a Pourbaix diagram (r2SCAN, with tabulated energies of ions and oxides) run on B19 MgCd, pH: 7 finished: ΔG_pbx (pH 7, −0.8 V) = 1.21 eV atom⁻¹, atomic fraction lost to dissolution or gas evolution at pH 7 and −0.8 V (excluding O and H) = 50 %, Pilling–Bedworth ratio for the O-containing solids formed at pH 7 and −0.8 V = 0.00